Calculated properties

Li2B4O7 (No. 110) by r2SCAN => maximum squared thickness-shear coupling factor 12.0 %, maximum e31,f of a clamped film 0.37 C m⁻², maximum energy harvesting figure of merit 2.2 GPa
SnRh5LaP2 (No. 123) by r2SCAN => total DOS at the Fermi energy calculated with SOC 0.40 per eV per atom
Be2SiSe4 (I-42m) by r2SCAN => magnetic moment per atom 0.00 μ_B/atom
AcInP2O8 (No. 147) by r2SCAN => mean atomic volume 13.4 Å³/atom
RbH2PO3 (No. 14), nitrogen atom occupying an oxygen lattice site, Wyckoff 4e, x = 0.33, y = 0.13, z = 0.76, equilibrated with the competing phases the compound would decompose into by r2SCAN with HSE06 band edges => ΔHf (EF = E_VBM + Eg/2) 1.77 eV
α-Al2BaGe2 by r2SCAN + spin-orbit coupling (remark: The undoped crystal's own electrons and holes change the coefficient by 10 μV/K or more up to 10²⁰ per cm³ at 300 K, up to 10²⁰ at 600 K and up to 10²⁰ at 900 K, and the second set's often at heavier doping and lower temperature too. Those values, of which some even have their sign reversed, hang on the overlap, and on giving electrons and holes the same relaxation time. r2SCAN can close a real gap. HSE06 gives these bands no gap) => conductivity-to-relaxation-time ratio (undoped, a direction, 300 K) 8.8 ×10¹⁸ per Ω m s, conductivity-to-relaxation-time ratio (undoped, a direction, 600 K) 11 ×10¹⁸ per Ω m s, conductivity-to-relaxation-time ratio (undoped, a direction, 900 K) 13 ×10¹⁸ per Ω m s, undoped conductivity σ along lattice vector b divided by scattering time τ at room temperature 19 ×10¹⁸ per Ω m s, undoped conductivity σ along lattice vector b divided by scattering time τ at 600 K 24 ×10¹⁸ per Ω m s, undoped conductivity σ along lattice vector b divided by scattering time τ at 900 K 32 ×10¹⁸ per Ω m s
PdGeSe (No. 29) by r2SCAN => g(EF) 0.019 per eV per atom
BeRb2Br4 (No. 11) by r2SCAN+rVV10 => ΔE_hull 0.0 meV atom⁻¹, cohesive energy per atom 3.33 eV atom⁻¹, calculated density 3.73 g/cm³
ZnPd5S (No. 123) by r2SCAN => volume-normalised absorption cross-section of a small spherical particle in water over 400–700 nm 16 μm²/μm³, volume-normalised absorption cross-section of a small spherical particle in water over 700–1350 nm 2.9 μm²/μm³
AlZn3Ni4 (No. 123) by r2SCAN => Ni 3d projected DOS at the Fermi level (states/eV per Ni atom) 0.46, Zn 3d projected DOS at the Fermi level (states/eV per Zn atom) 0.010, Al 3p projected DOS at the Fermi level (states/eV per Al atom) 0.30
WMoSSe3 (Pmc21), sheet, 1 layer by LDA (remark: doubtful) => surface electron affinity χ 4.11 eV
PdZn8 (I4/mmm) by HISS => D(E) averaged from about 0.2 eV below to about 0.2 eV above EF 0.165 states/eV per atom
chalcopyrite SnBeAs2 (No. 122) by perturbation theory (r2SCAN) => ion-clamped dielectric constant passed to AMSET 11.4
Ca6TiO8 (Fm-3m) by r2SCAN => vibrational Helmholtz free energy at 50 K 60 meV atom⁻¹, vibrational Helmholtz free energy at 100 K 59 meV atom⁻¹, vibrational Helmholtz free energy at 200 K 51 meV atom⁻¹, vibrational Helmholtz free energy at 298 K 36 meV atom⁻¹, vibrational Helmholtz free energy at 600 K -49 meV atom⁻¹, vibrational Helmholtz free energy at 1000 K -218 meV atom⁻¹
Cr3CoTe6 (No. 162) by r2SCAN => K0 42 GPa
InMgF5 (No. 15), neutral vacancy on the fluorine sublattice (site 1 of 3), 28-atom host supercell by PBEsol+D3 => calculated largest Eg near the Fermi energy 2.779 eV, calculated energy of the lowest unoccupied state relative to the highest occupied state 0.037 eV
RhZrHf2 (No. 123) by SG4 => calculated band-gap energy 0.00 eV
TaNb5C6 (R32), -1.5% biaxial strain in the (0001) plane, other dimensions held by LDA => D(E) averaged from about 0.4 eV below to about 0.4 eV above EF 0.416 states/eV per atom
Pt2Ba3 (No. 164) by r2SCAN => interband ε2 at 3 eV 9.0, interband ε2 at 5 eV 5.2
Ca8As5S (No. 82) by r2SCAN+rVV10 => Vzz(S) 1.93 ×10²¹ V/m², ηQ(S) 0.00, absolute value of the nuclear quadrupole coupling constant of sulfur 3.23 MHz, highest-frequency S NQR line 1.62 MHz
AgRhK2H6 (No. 164) by r2SCAN => Vzz(K) 2.55 ×10²¹ V/m², ηQ(K) 0.00, absolute value of the nuclear quadrupole coupling constant of potassium 3.72 MHz, highest-frequency K NQR line 1.86 MHz, Vzz(Rh) 3.69 ×10²¹ V/m², ηQ(Rh) 0.00
NH4Be2BO3F2 (No. 146) by r2SCAN+rVV10 => calculated smallest valence-to-conduction band separation at the same k-point 6.68 eV; vs expt.: NH4Be2BO3F2 (R32): optical gap = 8.12 eV (UV absorption edge)
La8RuIrPt2 (P2/m), Au substituting for Pt, 1 in 8 by r2SCAN => D(E) averaged from about 0.4 eV below to about 0.4 eV above EF 0.881 states/eV per atom
Hf2SnVSe8 (P3m1) by r2SCAN => D(E) averaged from about 0.4 eV below to about 0.4 eV above EF 0.242 states/eV per atom, spin polarization near the Fermi level 68.78 %, maximum atom-resolved spin moment 1.572 Bohr magnetons
VNbSi (No. 129) by OFR2 => D(E) averaged from about 0.2 eV below to about 0.2 eV above EF 0.525 states/eV per atom
InPbAgCl6 (No. 163) by r2SCAN+rVV10 => absolute value of the nuclear quadrupole coupling constant of indium 0.807 MHz, highest-frequency In NQR line 0.134 MHz, Vzz(Cl) 11.2 ×10²¹ V/m², ηQ(Cl) 0.84, absolute value of the nuclear quadrupole coupling constant of chlorine 22.1 MHz, highest-frequency Cl NQR line 12.3 MHz
orthorhombic perovskite VCaO3 by r2SCAN+U => dν/dP of the highest-wavenumber mode 3.7 cm-1/GPa, −∂ln ν/∂ln V for the topmost phonon mode 0.89, minimum mode Grüneisen parameter γ_min (ω ≥ 50 cm-1) 0.55, bulk modulus B 186 GPa
ordered GaSb0.25As0.75 (No. 215), temp. 300 K by r2SCAN+rVV10 => frequency ω at which the normalized cumulative κL reaches 50% 51 cm^-1, frequency ω at which the normalized cumulative κL reaches 90% 118 cm^-1
In4CuCa5 (No. 123) by r2SCAN => average Bader volume of Ca 15.5 Å^3, average Bader volume of Cu 32.9 Å^3, average Bader volume of In 40.2 Å^3
Ru2P2S (P21/c) by r2SCAN+rVV10 => calculated density 6.81 g/cm³, E_hull (compound itself excluded from the hull) 125 meV atom⁻¹, cohesive energy per atom 5.32 eV atom⁻¹, total DOS at the Fermi energy 0.19 per eV per atom
C6H18B10O2 (P-1) by r2SCAN+rVV10 => C–H nearest-neighbor distance 1.09 Å, H–B nearest-neighbor distance 1.18 Å, C–O nearest-neighbor distance 1.21 Å, B–O nearest-neighbor distance 1.43 Å, dNN(C–C) 1.50 Å
Sr2(CN2)Br2 (C2/m) by r2SCAN => calculated band-gap energy 4.56 eV